{"formula": "Ti₂Zn", "sg": "Cmcm, no. 63", "xc": "r2SCAN", "energy above hull [meV/atom]": 31, "cohesive energy [eV/atom]": 3.76, "states at Fermi level [per eV per atom]": 0.65, "unenhanced Sommerfeld coefficient [mJ/(mol K²)]": 4.59, "density [g/cm³]": 5.56}
{"formula": "LaNiP", "sg": "P6₃/mmc, no. 194", "xc": "r2SCAN", "energy above hull [meV/atom]": 0.0, "cohesive energy [eV/atom]": 5.27, "states at Fermi level [per eV per atom]": 0.39, "unenhanced Sommerfeld coefficient [mJ/(mol K²)]": 2.76, "density [g/cm³]": 6.61}
{"formula": "Mg₄Pd₅In", "sg": "P4/mmm, no. 123", "xc": "r2SCAN", "energy above hull [meV/atom]": 18, "cohesive energy [eV/atom]": 3.67, "states at Fermi level [per eV per atom]": 0.36, "unenhanced Sommerfeld coefficient [mJ/(mol K²)]": 8.6, "density [g/cm³]": 7.69}
{"formula": "Cr₅Ir", "sg": "P4/mmm, no. 123", "case": "biaxially strained by +3% in the (001) plane", "xc": "PBEsol+DMFT", "electronic heat capacity coefficient γ [mJ/(mol K²)]": 22.968}
{"formula": "La₅MgIn₆", "sg": "Immm, no. 71", "xc": "r2SCAN", "energy above hull [meV/atom]": 74, "cohesive energy [eV/atom]": 3.55, "states at Fermi level [per eV per atom]": 0.58, "unenhanced Sommerfeld coefficient [mJ/(mol K²)]": 16.4, "density [g/cm³]": 6.61}
{"formula": "MoGaGe", "sg": "P3₂12, no. 153", "xc": "r2SCAN", "energy above hull [meV/atom]": 20, "cohesive energy [eV/atom]": 4.26, "states at Fermi level [per eV per atom]": 0.62, "unenhanced Sommerfeld coefficient [mJ/(mol K²)]": 4.38, "density [g/cm³]": 8.78}
{"formula": "Mn₂FePt₅", "sg": "Cmmm, no. 65", "xc": "r2SCAN", "energy above hull [meV/atom]": 12, "cohesive energy [eV/atom]": 5.46, "states at Fermi level [per eV per atom]": 0.42, "unenhanced Sommerfeld coefficient [mJ/(mol K²)]": 7.92, "density [g/cm³]": 16.12, "formation energy with spin-orbit coupling [eV/atom]": -0.501}
{"formula": "La₂Pd₄InSi₃", "sg": "P4̄m2, no. 115", "xc": "r2SCAN", "energy above hull [meV/atom]": 38, "cohesive energy [eV/atom]": 4.95, "states at Fermi level [per eV per atom]": 0.54, "unenhanced Sommerfeld coefficient [mJ/(mol K²)]": 12.8, "density [g/cm³]": 7.74}
{"formula": "Y₅RuIn₄", "sg": "P4/mmm, no. 123", "xc": "r2SCAN", "energy above hull [meV/atom]": 19, "cohesive energy [eV/atom]": 4.23, "states at Fermi level [per eV per atom]": 0.45, "unenhanced Sommerfeld coefficient [mJ/(mol K²)]": 10.6, "density [g/cm³]": 6.65}
{"formula": "ferrotapiolite (FeTa₂O₆)", "xc": "r²SCAN+U", "volume at 300 K [Å³/atom]": 11.73, "density at 300 K [g/cm³]": 8.08, "static bulk modulus [GPa]": 205, "bulk modulus at 0 K [GPa]": 201, "bulk modulus at 300 K [GPa]": 199, "heat capacity at constant pressure at 300 K [J/(mol K)]": 172.8, "observed": "volume = 11.58 Å³/atom (diffraction), density = 7.9 g/cm³ (tapiolite)"}
{"formula": "half-Heusler DyPtBi", "xc": "r2SCAN", "remark": "4f levels left out", "energy above hull [meV/atom]": 0.0, "states at Fermi level [per eV per atom]": 0.013, "unenhanced Sommerfeld coefficient [mJ/(mol K²)]": 0.09, "density [g/cm³]": 12.59, "formation energy with spin-orbit coupling [eV/atom]": -1.136}
{"formula": "CsPdH₂", "sg": "Cmcm, no. 63", "xc": "r2SCAN", "energy above hull [meV/atom]": 0.0, "cohesive energy [eV/atom]": 2.69, "states at Fermi level [per eV per atom]": 0.13, "unenhanced Sommerfeld coefficient [mJ/(mol K²)]": 1.20, "density [g/cm³]": 4.50}
{"formula": "MnGa₆", "sg": "P2₁/m, no. 11", "xc": "r2SCAN", "energy above hull [meV/atom]": 104, "cohesive energy [eV/atom]": 2.89, "states at Fermi level [per eV per atom]": 0.38, "unenhanced Sommerfeld coefficient [mJ/(mol K²)]": 6.23, "density [g/cm³]": 6.41}
{"formula": "Zn₄SSe₃", "sg": "P4̄m2, no. 115", "xc": "PBEsol", "lowest optical phonon at the zone centre (negative if imaginary) [cm⁻¹]": 53.69, "mean linear thermal expansion coefficient at 300 K [10⁻⁶/K]": 7.091, "mean Grüneisen parameter at 300 K": 0.804, "heat capacity at constant pressure at 300 K [J/(mol K)]": 188.08, "entropy at 298.15 K [J/(mol K)]": 275.92}
{"formula": "Ni₆IrZn₅", "sg": "Immm, no. 71", "xc": "r2SCAN", "energy above hull [meV/atom]": 40, "cohesive energy [eV/atom]": 3.71, "states at Fermi level [per eV per atom]": 0.63, "unenhanced Sommerfeld coefficient [mJ/(mol K²)]": 17.9, "density [g/cm³]": 10.25, "formation energy with spin-orbit coupling [eV/atom]": -0.180}
{"formula": "MgAs₂O₆", "sg": "P6₃/mcm, no. 193", "xc": "r2SCAN", "isochoric heat capacity (50 K) [J/(mol K)]": 11.7, "isochoric heat capacity (100 K) [J/(mol K)]": 45.0, "isochoric heat capacity (200 K) [J/(mol K)]": 108.9, "isochoric heat capacity (298 K) [J/(mol K)]": 151.2, "isochoric heat capacity (600 K) [J/(mol K)]": 200.7, "isochoric heat capacity (1000 K) [J/(mol K)]": 215.1}